Task: estimate the HSE06 result for monoclinic CuHg2InSe4 (Cm, #8).
Answer: complexity factor of the holes in HSE06 1.1, hole mass in HSE06, in the lightest direction 0.23 mₑ, hole mass in HSE06, in the heaviest direction 1.54 mₑ, least vertical distance from the holes' band to the next, near its edge, in HSE06 0.06 eV, assured complexity factor of the holes in HSE06 1.1 and assured density-of-states mass of the holes in HSE06 0.55 mₑ

Task: estimate the PBE+U, Reuss's bound, as under hydrostatic pressure result for szomolnokite (FeSO4·H2O) (C2/c, #15).
Answer: bulk modulus 42 GPa
In experiments on it, the bulk modulus is 45.2 GPa (high-pressure XRD).

Q: What does r2SCAN give for rhombohedral Cr3Se8 (R-3, #148)?
A: The density is 5.69 g/cm³, the energy above competing phases is 31 meV/atom, the cohesive energy is 3.33 eV/atom and the states at Fermi level is 0.02 per eV per atom.

Q: What does r2SCAN give for orthorhombic YZrO2N (Ibca, #73)?
A: The bulk modulus is 176 GPa.

Q: What does derived from HSE06, and from the study of doping limits (r2SCAN, against HSE06's band edges) give for tetragonal Ga4GeSb2Te (I-42m, #121)?
A: The span between the two doping limits is 0.41 eV.

Task: estimate the HSE06 result for monoclinic K4ThSe4 (C2/m, #12).
Answer: calculated least direct gap 2.71 eV, calculated band gap with spin-orbit coupling 2.66 eV and calculated least direct gap with spin-orbit coupling 2.66 eV

Q: What does PBEsol give for hexagonal aluminium diboride (P6/mmm, #191) (under uniaxial strain of -1% in the [1-100] direction)?
A: The density of states within about 0.2 eV of the Fermi level is 0.124 states/eV per atom, the energy relative to the unstrained cell is 1.545 meV/atom and the uniaxial stress, positive in tension is -5.834 GPa.

Q: What does optPBE-vdW give for hexagonal YCuP (P-6m2, #187)?
A: The lowest optical phonon at the zone centre (negative if imaginary) is 126.3 cm⁻¹.